RbTl2ScBr6 (R-3, no. 148) by r²SCAN+rVV10 -> computed VBM–CBM gap 3.38 eV
zircon-type HfSiO4, under biaxial strain of +2% in the (001) plane by MACE-MPA-0+D3(BJ) (machine-learned potential) -> V/N 11.2 Å^3/atom; vs expt.: unstrained HfSiO4 (I41/amd): volume = 10.73 Å³/atom (diffraction)